Reported measurements

EuAg4Sb2 (trigonal CaCu4P2-type, R-3m, hexagonal axes, Z = 3, single crystal, 300 K, hexagonal setting, powder XRD) by measurement -> volume of the conventional unit cell 475.6 Å³, or 22.65 Å³ per atom
K3BiS3 (P213, Z = 4, 298 K, powder XRD) by measurement -> volume of the conventional unit cell 841.9 Å³, or 30.07 Å³ per atom
La2O3 (body-centred cubic, Ia-3, Z = 16) by measurement -> volume of the conventional unit cell 1443 Å³, or 18.04 Å³ per atom
PbWO4 (I41/a, 24 atoms per cell, diffraction) by measurement -> volume of the conventional unit cell 357.2 Å³, or 14.89 Å³ per atom
Cr3Ir (Pm-3n, Z = 2, diffraction) by measurement -> volume of the conventional unit cell 101.7 Å³, or 12.71 Å³ per atom
LiNbO3 (R3c, hexagonal axes, 30 atoms per cell, 293 K, diffraction) by measurement -> volume of the conventional unit cell 318.2 Å³, or 10.61 Å³ per atom
Fe2NiGa (F-43m, 16 atoms per cell, polycrystal, 298 K, X-ray diffraction) by measurement -> volume of the conventional unit cell 194.7 Å³, or 12.17 Å³ per atom
C14H18Br2N2Pd (P-1, Z = 1, 100 K, diffraction) by measurement -> volume of the conventional unit cell 384.3 Å³, or 10.39 Å³ per atom